Experimental results

compound & method & cell volume V \\
\hline
Ba3MnTa2O9 (hexagonal perovskite, P-3m1, Z = 1, ceramic, 298 K) & experiment & 209.5 Å³, or 13.97 Å³ per atom \\
YCuO2 (P63/mmc, 8 atoms per cell, powder) & experiment & 122.7 Å³, or 15.34 Å³ per atom \\
Co (α, hcp, P63/mmc, 2 atoms per cell, 298 K) & experiment & 22.02 Å³, or 11.01 Å³ per atom \\
Mn3Pd20P6 (Fm-3m, 116 atoms per cell) & experiment & 1709 Å³, or 14.73 Å³ per atom \\
PH3O4 (P212121, 64 atoms per cell, 295 K, diffraction) & experiment & 540.1 Å³, or 8.44 Å³ per atom \\
NiH6C2N2O4 (C2/c, 60 atoms per cell, 293 K, diffraction) & experiment & 610.1 Å³, or 10.17 Å³ per atom \\
LaBi (NaCl type, Fm-3m, 8 atoms per cell) & experiment & 282.9 Å³, or 35.37 Å³ per atom \\
Ba3SmIr2O9 (P63/mmc, 30 atoms per cell, diffraction) & experiment & 449.5 Å³, or 14.98 Å³ per atom \\
K3MoPO7 (C2/m, Z = 4, 293 K, diffraction) & experiment & 732.5 Å³, or 15.26 Å³ per atom \\
Sr3GdRhO6 (K4CdCl6 type, R-3c, hexagonal axes, 66 atoms per cell, powder, X-ray Rietveld refinement) & experiment & 946.7 Å³, or 14.34 Å³ per atom \\
NaBr (Fm-3m, 8 atoms per cell, diffraction) & experiment & 213.1 Å³, or 26.64 Å³ per atom \\
C8H7BrO2 (P21, 36 atoms per cell, 298 K, diffraction) & experiment & 397 Å³, or 11.03 Å³ per atom \\
MgCr2O4 (spinel, Fd-3m, Z = 8, quenched from 1300 C) & experiment & 576.1 Å³, or 10.29 Å³ per atom \\
BaSnO3 (cubic perovskite, Pm-3m, Z = 1) & experiment & 69.75 Å³, or 13.95 Å³ per atom \\
Tl2Ba2CuO6 (Tl-2201, tetragonal, I4/mmm, 22 atoms per cell, X-ray diffraction) & experiment & 348.7 Å³, or 15.85 Å³ per atom \\
Pr(OH)3 (hexagonal, P63/m, Z = 2) & experiment & 135.8 Å³, or 9.70 Å³ per atom \\
Lu20Ru11 (R-3, hexagonal axes, Z = 6, 293 K, diffraction) & experiment & 4056 Å³, or 21.81 Å³ per atom \\
LaAlO3 (cubic, Pm-3m, 5 atoms per cell) & experiment & 55.18 Å³, or 11.04 Å³ per atom \\
Li2Pd3B (P4332, 24 atoms per cell, polycrystal, electron diffraction) & experiment & 300.8 Å³, or 12.53 Å³ per atom \\
In (tetragonal, I4/mmm, 2 atoms per cell) & experiment & 52.33 Å³, or 26.17 Å³ per atom \\
Li2PdF6 (trirutile, P42/mnm, 18 atoms per cell) & experiment & 190.8 Å³, or 10.60 Å³ per atom \\
LaOFeP (tetragonal ZrCuSiAs-type layered, P4/nmm, Z = 2, powder XRD) & experiment & 133.6 Å³, or 16.70 Å³ per atom \\
CuFe2O4 (tetragonally distorted H1_1 (spinel), I41/amd, Z = 4) & experiment & 298.8 Å³, or 10.67 Å³ per atom \\
Na2Ge4O9 (P-3c1, Z = 6, 295 K, diffraction) & experiment & 1076 Å³, or 11.96 Å³ per atom \\